Computed values

An Al_Zr center in Ca2O4Zr (Pbam) was studied in r²SCAN with HSE06 band edges, where its zero-phonon energy for electron capture at a centre of charge 0 equals 4.16 eV, its lattice reorganization energy λ (e⁻ capture, initial q = 0) equals 1.46 eV, its mean energy of the phonons coupled to electron capture by a center of charge 0 equals 57 meV, its lower bound to the Huang-Rhys S factor for electron capture at a centre in charge state 0 equals 25.5, its classical nonradiative multiphonon (NMP) barrier for electron capture in charge state 0 equals 1.25 eV and its PL peak position for radiative electron capture by the 0 charge state equals 2.70 eV.
Within r²SCAN, H_i-V_C in 4H-CSi is found to have a pair binding energy (positive = bound) for (V_C–H_i)[3+] from V_C[2+] + H_i[+] of 0.84 eV, a pair binding energy (positive = bound) for (V_C–H_i)[+] from V_C[0] + H_i[+] of 2.70 eV, a pair binding energy (positive = bound) for (V_C–H_i)[0] from V_C[+] + H_i[-] of 2.41 eV and a pair binding energy (positive = bound) for (V_C–H_i)[-] from V_C[0] + H_i[-] of 1.63 eV.
Ca4Au3In (Pmmm) was studied in r²SCAN, where its n(Au 5d) per atom summed over filled states equals 9.8, its occupied Au 5d band center relative to the Fermi level equals -4.57 eV, its n(In 5s) per atom summed over filled states equals 1.6, its occupied In 5s band center relative to the Fermi level equals -5.20 eV, its n(In 5p) per atom summed over filled states equals 3.1 and its occupied In 5p band center relative to the Fermi level equals -1.37 eV.
Within r²SCAN+rVV10, GaSeTe2Y4 (P2/m) is found to have an elastic stiffness constant C46 of 20.4 GPa.
Within WC, Cd2GeO4 (I4/mmm) (remark: doubtful) is found to have a harmonic average of the effective mass of holes over crystal directions of 1.603 m_0.
Within r²SCAN+rVV10, Fm-3m ZrN(100) on I23 Bi12GeO20(100) (remark: this method failed a lab check: work of separation) is found to have a work of separation of 2.22 J/m^2.
A Cl_O center in glassy Hf16.67Si16.67O66.67 (⟨…⟩ over sites) was studied in HSE (remark: this method failed its lab check; a learned potential made the glass; only 1 of 6 sites gave a value), where its defect U_eff, charge state 0 equals -0.85 eV.
Within r²SCAN shifted to the HSE06 gap, Li2Ag2HgF6 (C2/m) is found to have a calculated excess of the optical onset over the energy gap of 0.69 eV, a photon energy at which the direct absorption coefficient reaches 10 μm⁻¹ of 4.42 eV, a 589 nm absorption coefficient due to k-conserving transitions of 0.00 per μm and an ideal solar cell efficiency η (thickness L = 0.5 μm, direct absorption) of 4.0 %.
Within r²SCAN, CaMnRhSi2 (I-4m2) is found to have a Ca atomic magnetic moment μ(Ca) of -0.03 Bohr magnetons, a Mn atomic magnetic moment μ(Mn) of 3.02 Bohr magnetons, a Rh atomic magnetic moment μ(Rh) of -0.06 Bohr magnetons and a Si atomic magnetic moment μ(Si) of -0.09 Bohr magnetons.
Experimentally, CdCl3H4N (Pnma) has a refractive index of 1.711 (powder, at 589 nm, least principal value, grain immersion in white light). Within HSE, CdCl3H4N (Pnma) is found to have an ε∞ of 2.97, a real part of the refractive index of 1.72, a birefringence of 0.036, a below-bandgap Fresnel reflectance of 0.071 and an electronic polarisability of 12.4 Å³ per formula unit.
Within r²SCAN, CNbSnTa (P-3m1) is found to have a V/N of 15.8 Å³ per atom.
Within Boltzmann equation in PET-MAD, on a structure that the potential relaxed and DFT didn't, with S's mass set to 79, RhIr3S6 (P-1) (temperature: 300, mass of: S, mass: 79.0) is found to have an average κL at 300 K (MLIP, BTE, one element's mass modified) of 16.47 W/(m·K), a lattice thermal conductivity along the most conductive direction at 300 K from the Boltzmann transport equation (machine-learned potential, atomic mass of one element changed) of 19.28 W/(m·K), a lattice thermal conductivity along the least conductive direction at 300 K (BTE, machine-learned potential, atomic mass of one element changed) of 13.88 W/(m·K), a MLIP-BTE phonon thermal conductivity anisotropy factor (highest/lowest direction) at 300 K with one element's atomic mass modified of 1.39, a mean lattice thermal conductivity κl at 300 K from Boltzmann transport using an ML potential, with all elements monoisotopic and one assigned a different mass of 16.69 W/(m·K) and a mean relative phonon linewidth at 300 K (BTE, machine-learning potential, one element's mass changed) of 0.26 %.
Within HSE, In2SbSe (P4/mmm) (on the lattice of In2SbTe) is found to have a lowest zone-center optical phonon frequency (negative if imaginary) of -56.52 cm⁻¹.
CaMoN3 (C2/m) was studied in r²SCAN, where its ΔEf equals -0.76 eV atom⁻¹.
Al5AsSb4 (R3m) was studied in r²SCAN, where its lowest zone-center optical phonon frequency (negative if imaginary) equals 40.93 cm⁻¹.
AuKTe (Pmma) was studied in r²SCAN+rVV10, where its energy above the convex hull equals 13 meV/atom, its atomization energy per atom equals 3.13 eV atom⁻¹, its mass density equals 6.13 g/cc and its SOC-corrected formation energy equals -0.702 eV atom⁻¹.
Within r²SCAN+rVV10 shifted to the HSE06 gap, Cl2FHo (Immm) (remark: 4f levels left out) is found to have a photon energy at which the direct absorption coefficient reaches 1 μm⁻¹ of 6.17 eV, a calculated excess of the optical onset over the energy gap of 0.44 eV, a photon energy at which the direct absorption coefficient reaches 10 μm⁻¹ of 6.59 eV, a 589 nm absorption coefficient due to k-conserving transitions of 0.00 per μm and an ideal solar cell efficiency η (thickness L = 0.5 μm, direct absorption) of 0.0 %.
N4Nb2TaTi (110) (P4mm) (6.5 Å slab) was studied in GGA-PBEsol, where its E_vac − EF equals 3.00 eV.
Within r²SCAN, CuGa2Sc (Pnma) is found to have an electric field gradient Vzz at Sc of 0.42 ×10²¹ V/m², an EFG asymmetry parameter η at the Sc site of 0.25, an absolute value of eQV_zz/h at the scandium nucleus of 2.24 MHz, a maximum scandium nuclear quadrupole resonance (NQR) frequency of 0.476 MHz, an electric field gradient Vzz at Cu of 0.73 ×10²¹ V/m² and an EFG asymmetry parameter η at the Cu site of 0.95.
Within r²SCAN, In3Ni2Sc3 (P-62m) is found to have a ΔEf of -0.53 eV atom⁻¹.
Within r²SCAN, AlCa2Pd3 (R-3m) is found to have a ΔEf of -0.82 eV atom⁻¹.
PRuSe (100) (P21/c) (outermost layer Se, subsurface Ru, from the bulk band edges) was studied in r²SCAN, where its surface electron affinity equals 4.73 eV.
Experiment gives GaP0.5As0.5 (alloy, F-43m) a smallest direct gap of 2.04 eV (polycrystal, 1e+17 carriers per cm³, 300 K, electroreflectance). Within HSE, CuPt-ordered AsGa2P (R3m) is found to have a calculated minimum direct band gap of 1.92 eV.
CGaMn2 (R-3m) was studied in r²SCAN, where its absorption cross section per unit volume of a small sphere in water from 400 to 700 nm equals 12 μm²/μm³ and its absorption cross section per unit volume of a small sphere in water from 700 to 1350 nm equals 3.3 μm²/μm³.
Mg6Au5Zn (Immm) was studied in r²SCAN, where its bandwidth of hyperbolic dispersion equals 0.00 eV and its mean imaginary part of the interband dielectric function from 800 to 2500 nm equals 32.
Within r²SCAN+U and HSE06, CoTeO4 (P21/c) is found to have a maximum polar-mode LO frequency ωLO of 763 cm⁻¹.
Within r²SCAN, Ca5O13V3 (P63/m) (temperature: 300 K) is found to have a lattice thermal conductivity κL of 1.4 W/(m·K), a κL (isotopically pure) of 1.4 W/(m·K), a phonon thermal conductivity κph in grains of size 100 nm of 1.3 W/(m·K), a lattice thermal diffusivity of 0.61 mm²/s, a CV per unit volume of 2.29 MJ/(m³ K) and a heat-capacity-weighted anharmonic phonon linewidth as a percentage of frequency of 5.5.
CaGa2In2Ir (Pmma) was studied in r²SCAN, where its density of electronic states at εF equals 0.20 per eV per atom.
F3Li2Rb (Immm) was studied in GGA-PBEsol, where its Debye temperature ΘD from the average sound velocity equals 321.1 K.
Within r²SCAN, K2ZrF6 (C2/c) is found to have a bulk modulus B0 of 47 GPa.
Electrons in Li2O13Ti6 (C2/m) was studied in r²SCAN with spin–orbit coupling (remark: The electrons are so heavy that they may hop rather than move in bands, which the calculation assumes), where its Seebeck coefficient S at T = 300 K and doping concentration 1e+18 cm⁻³ equals -790 μV K⁻¹, its Seebeck coefficient S at T = 300 K and doping concentration 1e+19 cm⁻³ equals -592 μV K⁻¹, its Seebeck coefficient S at T = 300 K and doping concentration 1e+20 cm⁻³ equals -393 μV K⁻¹ and its Seebeck coefficient S at T = 300 K and doping concentration 1e+21 cm⁻³ equals -191 μV K⁻¹.
Within RPA+ on r²SCAN's orbitals, N_i migration in GeO2 (α-quartz, singly negative) (remark: this method missed its lab check) is found to have a 3D migration barrier of 1.74 eV.